crystal  symmetry  system  functional  result  observed
AlB2-type NbB2  -  -  PBEsol  density of states within about 0.2 eV of the Fermi level 0.333 states/eV per atom; mean Fermi velocity 8.294 10⁵ m/s; Drude plasma energy (mean over directions) 8.516 eV; Drude plasma energy (in the basal plane) 8.450 eV; Drude plasma energy (along c) 8.647 eV; resistivity times mean free path, ρλ (mean over directions) 6.045 10⁻¹⁶ Ω m²  -
Tl2Ag2SnTe4  #13  -  HSE06  calculated band gap 0.36 eV  -
Sr6GaGe  #174  spin-paired calculation  r²SCAN  density 3.60 g/cm³; states at Fermi level 0.411 per eV per atom  -
PdNiSi2  #11  -  r²SCAN  calculated band gap 0.00 eV  -
Au2S  #224  -  PW91  volume 25.6 Å³ per atom  volume 21.09 Å³/atom (diffraction)
CaCrSb  #129  transition: Néel  r2SCAN+rVV10 fit to orders  Curie-Weiss temperature by the fit to orders -1980 K; magnon bandwidth by the fit to orders 156 meV; magnon speed by the fit to orders 45.9 km/s  -
YRhAl  #62  -  PBE  volume 19.3 Å³ per atom  -
MnO  #12  -  r²SCAN  density 4.76 g/cm³; energy above competing phases 32 meV/atom; cohesive energy 4.91 eV/atom  MnO (Fm-3m): density 5.44 g/cm³ (given as specific gravity); MnO (rock-salt, Fm-3m): cohesive energy 4.75 eV per atom